Calculated properties

GeO2 (Pna21), (010) surface, ending in O over Ge, O and O, from the bulk band edges
functional: DFT (r2SCAN)
VBM depth below vacuum: 10.16 eV

CaCdPH (P63mc), (11-20) surface, 10.5 Å film
functional: DFT (PBEsol)
VBM depth below vacuum: 4.26 eV

Zr2SeS3 (C2/m), (100) surface, ending in Se over 3 S, from the bulk band edges
functional: hybrid DFT (HSE06)
VBM depth below vacuum: 6.63 eV
experiment: ZrS1.5Se0.5 (alloy, P-3m1): surface ionisation energy = 6.74 eV ((001) face, photoemission threshold)

cubic barium metastannate (Pm3̄m), (100) surface, BaO-terminated, with SnO₂ beneath, from the bulk band edges
functional: hybrid DFT (HSE06)
VBM depth below vacuum: 4.75 eV
experiment: BaSnO3 (Pm-3m): surface ionisation energy = 7.01 eV

Cu2ZnGeTeS3 (Cm), (20-1) surface, ending in Zn over 2 S, from the bulk band edges
functional: DFT (r2SCAN)
VBM depth below vacuum: 5.48 eV

TiSnS₃Se, neutral tin on the titanium site (next to 4 S and 2 Se) in a sheet, 36-atom cell
functional: hybrid DFT (HSE06)
remark: doubtful
VBM depth below vacuum: 6.53 eV

Ca3Ga4O9 (Cmm2), (110) surface
functional: DFT (r2SCAN)
VBM depth below vacuum: 5.90 eV

Al₂SnTe₄ (aluminum tin telluride) (I422), (100) surface
functional: r2SCAN+rVV10
VBM depth below vacuum: 5.97 eV

Tb₂CuGe₄O₁₂ (P1̄), (010) surface, O-terminated, with Ge, O and O beneath, from the bulk band edges
functional: hybrid DFT (HSE06)
remark: 4f levels left out
VBM depth below vacuum: 8.82 eV

BaGdZn₃GaO₇ (P6₃mc), (101̄0) surface, terminated by a half-occupied layer of O, with BaGdZn beneath, from the bulk band edges
functional: DFT (r2SCAN)
VBM depth below vacuum: 5.44 eV

MgCd₂Te₃ (magnesium cadmium telluride) (Cc), (010) surface, Cd₂Te₂-terminated, with MgCdTe₂ beneath, from the bulk band edges
functional: hybrid DFT (HSE06)
VBM depth below vacuum: 6.02 eV

InAl₃P₄ (indium aluminum phosphide) (P4̄3m), (100) surface, terminated by In (out of InAl), with 2 P beneath, from the bulk band edges
functional: DFT (r2SCAN)
VBM depth below vacuum: 4.98 eV

Rb₄SeTe (R3̄m), (112̄0) surface, 11.6 Å film
functional: N12-SX
VBM depth below vacuum: 3.66 eV

BiSnBS4 (P21), (001) surface, ending in Bi over S, from the bulk band edges
functional: hybrid DFT (HSE06)
VBM depth below vacuum: 5.20 eV

ZrO2, (110) film, about 7 Å thick, with S for the outermost O
functional: DFT (PBEsol)
VBM depth below vacuum: 4.14 eV

CrF5 (Pbcm), (100) surface, ending in F over F and Cr, from the bulk band edges
functional: hybrid DFT (HSE06)
VBM depth below vacuum: 10.97 eV

Y4N2Se2S (C2/m), (31-2) surface
functional: DFT (r2SCAN)
VBM depth below vacuum: 4.66 eV

sodium cyanide phase III, (101) surface, CN-terminated, with Na beneath, from the bulk band edges
functional: hybrid DFT (HSE06)
VBM depth below vacuum: 7.81 eV

Si₂Se₃S (Cm), (201̄) surface, Se-terminated, with Se and 2 Si beneath, from the bulk band edges
functional: hybrid DFT (HSE06)
VBM depth below vacuum: 6.21 eV

La₁₀S₁₉ (lanthanum sulfide) (P4₂/n), (100) surface, S-terminated, with La₂S₂ beneath, from the bulk band edges
functional: DFT (r2SCAN)
VBM depth below vacuum: 4.50 eV

ZrS2 (R-3m), (0001) surface, ending in S over Zr, S and S, from the bulk band edges
functional: hybrid DFT (HSE06)
VBM depth below vacuum: 6.90 eV
experiment: ZrS2 (P-3m1): surface ionisation energy = 6.9 eV (single crystal, (001) face, photoemission threshold)

LiSr₂CuAs₂ (lithium strontium copper arsenide) (Pmmn), (001) surface
functional: r2SCAN+rVV10
VBM depth below vacuum: 2.47 eV

Cd₄HgSe₅ (cadmium mercury selenide) (I4̄m2), (100) surface, 6.5 Å film
functional: HSEsol
VBM depth below vacuum: 6.09 eV

GaAlSb₂ (gallium aluminum antimonide) (P4̄m2), (100) surface, GaSb-terminated, with AlSb beneath, from the bulk band edges
functional: r2SCAN+rVV10
VBM depth below vacuum: 4.88 eV

Sn₂Si₅ (tin silicide) (C2/m), (001) surface, 9.2 Å film, hydrogen-capped
functional: DFT (PBEsol)
VBM depth below vacuum: 4.56 eV

MgZnS₂ (magnesium zinc sulfide) (P3m1), (101̄0) surface, ZnS-terminated, with MgS beneath, from the bulk band edges
functional: DFT (r2SCAN)
VBM depth below vacuum: 7.03 eV

NaMgP (sodium magnesium phosphide) (P4/nmm), (001) surface
functional: DFT (r2SCAN)
VBM depth below vacuum: 3.04 eV

CdCN₂ (cadmium carbodiimide) (R3̄m), (112̄0) surface, 15.9 Å film
functional: DFT (r2SCAN)
VBM depth below vacuum: 5.06 eV

Ce₃AlTiS₇ (cerium aluminum titanium sulfide) (P6₃), (101̄1) surface, terminated by a half-occupied layer of S, with a half-occupied layer of S and Ti beneath, from the bulk band edges
functional: DFT (r2SCAN)
VBM depth below vacuum: 4.60 eV

CaHfSiO₅ (C2/c), (100) surface, O-terminated, with O and CaHfSiO beneath, from the bulk band edges
functional: hybrid DFT (HSE06)
VBM depth below vacuum: 8.04 eV

Cs₂TlBr₅ (cesium thallium bromide) (Pnma), (101) surface, terminated by 2 Br, with Cs, TlBr (out of CsTlBr), Cs (out of CsTlBr), Br and 2 Br beneath, from the bulk band edges
functional: hybrid DFT (HSE06)
VBM depth below vacuum: 6.13 eV

Ga₄P₃Sb (I4̄2m), (100) surface, 11.2 Å film
functional: rev-vdW-DF2
VBM depth below vacuum: 4.91 eV